- L10 titanium monoaluminide, under 8 GPa pressure: EAM (force field) average volume per atom 15.9 Å³/atom
- 2H-aluminium nitride: GGA-PBE average volume per atom 10.7 Å³/atom [observed: volume = 10.43 Å³/atom (diffraction)]
- AlSb (F-43m): GGA-PBEsol average volume per atom 29.3 Å³/atom [observed: volume = 28.86 Å³/atom (diffraction)]
- C54-titanium disilicide: GGA-PBEsol average volume per atom 13.8 Å³/atom [observed: volume = 14.14 Å³/atom (diffraction)]
- monoclinic MgV2O6 (magnesium metavanadate) (C2, monoclinic): r²SCAN average volume per atom 22.4 Å³/atom [observed: MgV2O6 (C2/m): volume = 11.28 Å³/atom (diffraction)]
- tetragonal YIr4B4 (P42/nmc, tetragonal), spin-restricted: r²SCAN average volume per atom 11.9 Å³/atom
- rhombohedral TbScAl4 (R-3m, rhombohedral): r²SCAN average volume per atom 19.1 Å³/atom
- NbMoO5(OH) (P1): r²SCAN average volume per atom 12.3 Å³/atom
- tetragonal Re2NiAl2 (I4/mmm, tetragonal): r²SCAN average volume per atom 13.2 Å³/atom
- rhombohedral CuS (cupric sulfide) (R-3m, rhombohedral): r²SCAN+rVV10 average volume per atom 17.0 Å³/atom [observed: CuS (P63/mmc): volume = 16.97 Å³/atom (diffraction)]
- Zr2Ag (I4/mmm), +0.75% biaxial strain in the (001) plane: PET-OMat-S (machine-learned potential) average volume per atom 21.6 Å³/atom [observed: unstrained Zr2Ag (I4/mmm): volume = 21.08 Å³/atom (diffraction)]
- Ti3AlC (Pm-3m), -2.25% biaxial strain in the (001) plane: r²SCAN+rVV10 average volume per atom 13.9 Å³/atom
- orthorhombic CaCu2O3 (Pmmn, orthorhombic): rev-vdW-DF2 average volume per atom 12.3 Å³/atom
- cubic SrI2 (strontium diiodide) (Fm-3m, cubic): GGA-PBE average volume per atom 43.7 Å³/atom [observed: SrI2 (Pbca): volume = 41.45 Å³/atom (diffraction)]
- KAgPdF6 (P3m1): r²SCAN average volume per atom 13.4 Å³/atom
- RbAsF6 (R-3): PET-OMAD-S (machine-learned potential) average volume per atom 15.9 Å³/atom
- Pt2In3 (P63/mmc): r²SCAN average volume per atom 21.5 Å³/atom
- hexagonal TaRhP2 (P63/mmc, hexagonal): r²SCAN average volume per atom 15.1 Å³/atom
- cubic Rb2TaSbO6 (Fm-3m, cubic): r²SCAN average volume per atom 13.0 Å³/atom
- trigonal NaFe2CrS4 (P3m1, trigonal): r²SCAN average volume per atom 18.4 Å³/atom
- cubic ScAl3N4 (Pm-3m, cubic): LDA average volume per atom 9.0 Å³/atom
- PbSeO3 (P21/m): vdW-DF3-opt2 average volume per atom 15.9 Å³/atom [observed: volume = 16.00 Å³/atom (diffraction)]
- rhombohedral antimony tritelluride (R-3m, rhombohedral): r²SCAN+rVV10 average volume per atom 32.8 Å³/atom [observed: volume = 31.97 Å³/atom (302 K, diffraction)]
- rocksalt silver(I) bromide (Fm-3m, cubic): GGA-PBE average volume per atom 24.9 Å³/atom [observed: volume = 24.04 Å³/atom (diffraction)]